First-principles data

Compound; Space group; Case; measured; Functional; Remark; Result
zircon-type yttrium chromate(V); -; -; -; r²SCAN+U+rVV10; -; ΔEf -2.8 eV atom⁻¹
tetragonal BiLuO4; P4/nbm, No. 125; -; -; HSE06; -; calculated direct gap Eg^dir 2.18 eV
ThMnAsN; P4/nmm; -; -; r²SCAN; -; "D_calc 8.20 g/cm³; cohesive energy of the solid 5.64 eV atom⁻¹"
tetragonal Al2InP2As; I-4m2, No. 119; -; -; GW (G0W0@PBE); -; calculated minimum direct energy gap 2.463 eV
orthorhombic ReMo4P5; Amm2, No. 38; (001) facet; -; PET-MAD; -; "transition-state energy ETS for dissociative adsorption of N2 (ML force field for both relaxation and energies) 0.61 eV; non-dissociative N2 adsorption energy for structures optimised and evaluated with a machine-learning interatomic potential -1.16 eV; machine-learned force field (MLFF) energy of side-by-side N2 dissociation products at MLFF-optimized geometries -0.69 eV"
cubic titanium carbide; -; -; -; r²SCAN; -; "density of electronic states g(E) within roughly 0.2 eV on either side of the Fermi level 0.129 states/eV per atom; free-carrier plasma energy averaged over all directions 3.815 eV; direction-averaged ρλ 23.23 10⁻¹⁶ Ω m²"
Rb2O6IBr; R3m; neutral I interstitial, 30-atom cell; -; r²SCAN; -; largest atomic shift in the host crystal 1.280 Å
hexagonal AlGaLa; P-6m2, No. 187; -; -; r²SCAN; -; "r2SCAN resistivity of a square wire of width 8 nm at 300 K 53.2 μΩ cm; electronic contribution to the thermal conductivity at 300 K 17 W/m·K"
L12 Pd3La; -; -; -; PBEsol; -; "density of electronic states g(E) within roughly 0.2 eV on either side of the Fermi level 0.238 states/eV per atom; average Fermi velocity 7.495 10⁵ m/s; free-carrier plasma energy averaged over all directions 4.569 eV; direction-averaged ρλ 18.75 10⁻¹⁶ Ω m²"
orthorhombic vanadium monoboride; Cmcm, No. 63; same cell size and shape as TaB; unstrained VB (CrB type, Cmcm): resistivity 35 μΩ cm; PBEsol; -; resistivity ρ at 300 K 26 μΩ cm
orthorhombic RhTeI; Pmmn, No. 59; -; -; r²SCAN+rVV10; -; "D_calc 6.94 g/cm³; decomposition energy (negative if stable) 21 meV/atom; cohesive energy of the solid 3.66 eV atom⁻¹; electronic density of states at the Fermi level N(EF) 0.26 per eV per atom"
RbCl3; R-3m; -; -; r²SCAN+rVV10; -; ε(0) 9
monoclinic tin tungstate; C2, No. 5; -; -; r²SCAN; -; D_calc 6.46 g/cm³
orthorhombic CuYBaTe3; Cmcm, No. 63; -; -; HSE06; -; ΔEf -1.5 eV atom⁻¹
K3SbSe3S; Cc; -; -; HSE06; -; calculated direct gap Eg^dir 2.53 eV
rhombohedral Sn2RbCsO3; R-3m, No. 166; -; -; r²SCAN+rVV10; -; "D_calc 4.93 g/cm³; decomposition energy (negative if stable) 6 meV/atom; cohesive energy of the solid 4.06 eV atom⁻¹"
Y2IrBr2; P63/mmc; -; -; vdW-DF3-opt2; -; ΔEf -1.3 eV atom⁻¹
hexagonal magnesium diboride; P6/mmm, No. 191; same cell size and shape as LuB2; -; PET-OMAD-S (machine-learned potential); -; frequency of the lowest Γ-point optical mode (negative values denote imaginary frequencies) 243.5 1/cm
monoclinic AlGaS3; C2/m, No. 12; -; -; RPBE; doubtful; hole eff. mass (directional harmonic avg.) 0.484 m_0
orthorhombic TlCa2N; Cmcm, No. 63; -; -; r²SCAN; -; "D_calc 5.60 g/cm³; decomposition energy (negative if stable) -23 meV/atom; cohesive energy of the solid 3.56 eV atom⁻¹; electronic density of states at the Fermi level N(EF) 0.29 per eV per atom"
ζ-Fe2N-type ditungsten carbide; -; neutral O at an interstitial site (O(i)), 24 atoms/cell; -; r²SCAN; -; density of electronic states g(E) within roughly 0.4 eV on either side of the Fermi level 0.433 states/eV per atom
orthorhombic MnPa2Si5; Amm2, No. 38; -; -; r²SCAN; -; volume 17 Å3/atom
YCuAsI; P-3m1; -; -; r²SCAN; -; "ε∞ 8.44; lowest optical phonon frequency at Γ 3 1/cm; maximum zone-center phonon frequency with LO-TO splitting 231 1/cm; average polar-mode frequency ⟨ω⟩ 124 1/cm"
Ba3P2Se8; C2; -; -; HSE06 under pressure (with r²SCAN's cells and pressures); -; HSE06 volume deformation potential of the minimum direct band gap 3.38 eV
cubic sodium; Im-3m, No. 229; P = 2 GPa; Na (Im-3m) at ambient pressure: volume 37.71 Å³/atom (5 K, diffraction); PBEsol; -; volume 30 Å3/atom
Mn3Cu3GeAs2; P4/nmm; -; -; r²SCAN; -; volume 15 Å3/atom
trigonal NbSnS2; P3m1, No. 156; -; NbSnS2 (P63/mmc): density 5.51 g/cm³ (X-ray density, X-ray powder diffraction); r²SCAN; -; "D_calc 5.39 g/cm³; decomposition energy (negative if stable) 35 meV/atom; cohesive energy of the solid 4.85 eV atom⁻¹; electronic density of states at the Fermi level N(EF) 0.41 per eV per atom"
tetragonal Nb2Ta; I4/mmm, No. 139; -; -; PBE; -; "density of electronic states g(E) within roughly 0.2 eV on either side of the Fermi level 1.417 states/eV per atom; average Fermi velocity 4.763 10⁵ m/s; Voigt–Reuss–Hill shear modulus 46.58 GPa; E_VRH 128.6 GPa; c11 262.1 GPa; c12 135.8 GPa"
orthorhombic La3Sb; Cmcm, No. 63; -; -; r²SCAN; -; ΔEf -0.8 eV atom⁻¹
orthorhombic CaSCNCl; Pnma, No. 62; -; -; r²SCAN, of the electrons alone, at long wavelengths; -; "birefringence magnitude 0.340; optical index n 1.866"
Na3SbS3; P213; -; -; HSE06; -; calculated direct gap Eg^dir 3.33 eV
wolframite InTaO4; P2/c; -; -; r²SCAN+rVV10; -; "D_calc 8.30 g/cm³; decomposition energy (negative if stable) -62 meV/atom; cohesive energy of the solid 6.41 eV atom⁻¹"